Simulation summary

* MnCo6Al5 (Cmmm): r2SCAN meta-GGA volume per atom 11.4 A^3/atom
* PuZrF$_{6}$ (Fm$\bar{3}$m, #225): r2SCAN meta-GGA volume per atom 22.1 A^3/atom
* MgHf2Os (Fm-3m): r2SCAN meta-GGA volume per atom 18.5 A^3/atom
* Sc$_{3}$HfN$_{4}$ (Cmmm, #65): MACE-MPA-0 (machine-learned potential) volume per atom 11.4 A^3/atom
* Zn$_{2}$GaAl$_{2}$ (I4/mmm, #139): HSE06 hybrid DFT volume per atom 18.2 A^3/atom
* CaGeN (P4/nmm), +2% uniaxial strain along [001]: HISS volume per atom 15.8 A^3/atom
* BaSr$_{2}$O$_{3}$ (Immm, #71): GGA-PBEsol volume per atom 18.2 A^3/atom
* CaAl2O4 (R-3m): r2SCAN meta-GGA volume per atom 11.2 A^3/atom; vs observed: CaAl2O4 (P21/c): volume 12.73 Å³/atom (diffraction)
* Sr$_{4}$In$_{3}$ (R$\bar{3}$, #148): r2SCAN meta-GGA volume per atom 35.2 A^3/atom
* Pd$_{2}$Pt$_{2}$Au$_{3}$ (C2/m, #12): r2SCAN meta-GGA volume per atom 16.1 A^3/atom
* Zn<sub>2</sub>MnSrBaAs<sub>2</sub>O<sub>2</sub> (I4mm), ε<sub>biax</sub> = -0.5% in the (001) plane: MACE-MPA-0 (machine-learned potential) volume per atom 18.8 A^3/atom
* TiPt$_{3}$ (Pmmn, #59): PET-OMat-S (machine-learned potential) volume per atom 15.4 A^3/atom; vs observed: TiPt3 (P-3m1): volume 14.61 Å³/atom (diffraction)